{"formula": "K3Sr2RhO6", "sg": "C2/m", "xc": "DFT (r2SCAN)", "shortest Rh–O bond length [Å]": 1.96, "shortest Sr–O bond length [Å]": 2.47, "shortest K–O bond length [Å]": 2.64}
{"formula": "Ni₄RhPt", "sg": "No. 123", "xc": "DFT (r2SCAN)", "B0 [GPa]": 226}
{"formula": "Cs₈Hg₇TcH₈F₄₈", "sg": "No. 8", "xc": "hybrid DFT (HSE06)", "calculated band gap [eV]": 0.00}
{"formula": "titanium aluminum carbide 312 MAX phase", "xc": "LAK", "remark": "without LO-TO splitting", "highest phonon wavenumber at q = 0 (without LO–TO splitting) [cm^-1]": 672, "measured": "highest zone-centre phonon = 663 cm⁻¹ (by Raman scattering)"}